DFT results

compound  space group  system  method  remark  result  experimental value
Ta2C  Pnma  -  GGA-PBEsol  -  computed VBM–CBM gap 0.00 eV  Ta2C (hexagonal): band gap = 0 eV (metallic, no gap)
monoclinic Ca2Zn3In  Cm, monoclinic  -  r²SCAN  -  C11 77.1 GPa; C12 23.4 GPa; C13 35.0 GPa; C22 114 GPa; C23 26.8 GPa; C33 83.9 GPa  -
LaNiCuZn  R3m  -  r²SCAN  -  V_zz(La) -6.68 ×10²¹ V/m²; EFG asymmetry (La) 0.00; absolute value of the nuclear quadrupole coupling constant of lanthanum 33.3 MHz; max. NQR freq. (La) 7.13 MHz; V_zz(Ni) 6.08 ×10²¹ V/m²; EFG asymmetry (Ni) 0.00  -
zircon-type lutetium vanadate  I41/amd, tetragonal  -  GGA-PBEsol  -  electron effective mass 1.09 m0  -
Hf2VPb  P4/mmm  -  revTPSS  -  power reflection coefficient at 589 nm 47.60 %; RI at 589 nm 3.648; optical constant k at λ = 589 nm 2.498; RI at 193 nm 1.129; optical constant k at λ = 193 nm 2.313  -
tetragonal Ba2MgSn7  P-4m2, tetragonal  -  r²SCAN  -  average Ba Bader charge 1.31 e; average Mg Bader charge 1.38 e; average Sn Bader charge -0.57 e  -
rhombohedral ErAu3Al7  R-3c, rhombohedral  -  r²SCAN  -  C11 185 GPa; C12 76.3 GPa; C13 68.7 GPa; C33 244 GPa; C44 82.3 GPa; C14 -2.1 GPa  -
cubic CsFeO2  -  -  r2SCAN+U  -  largest local moment 3.64 Bohr magnetons; saturation magnetisation μ_0M_s 0.00 T; energy by which FM order is favored over the best competing order -399 meV per magnetic atom  CsFeO2 (Pbca): ordered moment = 3.9 μB (for Fe, neutron powder diffraction)
hexagonal NaBC  P63/mmc, hexagonal  -  HSE  -  computed min. direct gap 1.97 eV  -
hcp gold  -  -  PET-OMAD-S (machine-learned potential)  -  average volume per atom 17.0 Å³/atom  volume = 17.77 Å³/atom (diffraction)
tetragonal Zr2FePtSb2  I-42d, tetragonal  -  r²SCAN  -  energy spacing of the two uppermost valence bands 0.00 eV  -
tetragonal ZrV2Ga4(1 0 1) slab  I4/mmm, tetragonal  4.0 Å thick layer  HSE12s  doubtful: it includes the strain energy of another functional's geometry  surface energy 1.62 J/m²  -
tetragonal ordered In0.8Al0.2P0.8As0.2  I-4m2, tetragonal  -  GGA-PBEsol  -  lowest zone-center optical phonon frequency (negative if imaginary) 46.48 cm-1  -
zinc-blende GaAs  F-43m  interstitial C, in the growth that favours it most  r2SCAN with HSE06 band edges  -  E_form at the VBM (q = +2) 4.56 eV; E_form at the VBM (q = +1) 4.49 eV; E_form at the VBM (q = 0) 4.84 eV; E_form at the VBM (q = -1) 6.18 eV; E_form at the VBM (q = -2) 7.68 eV  -
rhombohedral SrAl2Sb2O7(10-14) slab  R32, rhombohedral  -  r²SCAN  -  surface energy 0.94 J/m²  -
rhombohedral La3AcZr4O14  R-3m, rhombohedral  -  r²SCAN  -  average La Bader charge 2.17 e; average Ac Bader charge 2.28 e; average Zr Bader charge 2.68 e; average O Bader charge -1.40 e  -
cubic Ga8As7N  F-43m, cubic  p-type conduction  r2SCAN+SOC  The undoped crystal's own electrons and holes change the coefficient by 10 μV/K or more up to 10²⁰ per cm³ at 300 K, up to 10²⁰ at 600 K and up to 10²⁰ at 900 K, and the second set's often at heavier doping and lower temperature too. Those values, of which some even have their sign reversed, hang on the overlap, and on giving electrons and holes the same relaxation time. r2SCAN can close a real gap. HSE06 gives these bands no gap  Seebeck coefficient at 600 K and a carrier concentration of 1e+18 cm⁻³ -9 uV/K; Seebeck coefficient at 600 K and a carrier concentration of 1e+19 cm⁻³ -5 uV/K; Seebeck coefficient at 600 K and a carrier concentration of 1e+20 cm⁻³ 40 uV/K; Seebeck coefficient at 600 K and a carrier concentration of 1e+21 cm⁻³ 82 uV/K  -
Ba2Zn4Bi3P  C222  +3% biaxial strain in the (001) plane  optB88-vdW  doubtful  near-Fermi-level density of states (DOS, window half-width ≈ 0.2 eV) 0.260 states/eV per atom  -
orthorhombic SrCu10In  Pmmm, orthorhombic  -  r²SCAN  -  real permittivity ε′ at 633 nm -12; absorptive part ε_2 of the complex permittivity for 633 nm light 13  -
TaIr3  P63/mmc  -  GGA-PBEsol  -  average volume per atom 14.7 Å³/atom  TaIr3 (Pm-3m): volume = 14.67 Å³/atom (diffraction)
trigonal MoRhCo2(11-20) slab  P3m1, trigonal  4.0 Å thick layer  HSE  -  E_vac − E_F 4.26 eV  -
trigonal W2Cu  P-3m1, trigonal  -  LDA  without LO-TO splitting  maximum zone-center phonon frequency (no LO-TO splitting) 199 cm-1  -
tetragonal Ti2WCu  P4/mmm, tetragonal  -  GGA-PBEsol  -  θ_D^el 340.1 K  -
trigonal MgCdHgS3  P3m1, trigonal  -  GGA-PBEsol  -  C13 42.13 GPa; C33 91.52 GPa; C44 14.60 GPa; Poisson's ratio (Voigt–Reuss–Hill average) 0.370; v_L (polycrystal) 4.077 km/s; polycrystalline shear wave velocity 1.849 km/s  -
Y4Al2P  C2/m  -  r²SCAN  -  net spin moment 0.21 μB per atom  -
ScZrZn3  -  (010)-cut slab, thickness ≈ 13 Å, indices referred to the ordered cell, Mg substituted for the outermost Sc  vdW-DF-cx  -  E_vac − E_F 3.75 eV  -
monoclinic C23H12OS2  C2, monoclinic  -  r2SCAN+rVV10  -  average volume per atom 10.1 Å³/atom  volume = 10.74 Å³/atom (292 K, diffraction)
tetragonal FeRh3PdAl5  P4mm, tetragonal  -  r²SCAN  -  density 7.66 g cm⁻³; E_coh 5.22 eV/atom; Fermi-level density of states 0.248 per eV per atom  -
SnxRh1−xS (x = 0.625)  Pnma, orthorhombic  random solid solution  r2SCAN+rVV10  -  formation energy -0.45 eV/atom  -
hexagonal MgCuP(10-10) slab  P-62m, hexagonal  21.7 Å thick layer  PET-OMat-S (machine-learned potential)  -  surface energy 1.00 J/m²  -
triclinic BaSiAs3  P1, triclinic  -  r2SCAN+rVV10  -  C11 80.8 GPa; C12 20.4 GPa; C13 7.8 GPa; C22 71.6 GPa; C23 19.6 GPa; C33 50.7 GPa  -
MgNiGe  Pnma  (101) surface, no spin  r²SCAN  -  E_vac − E_F 3.66 eV  -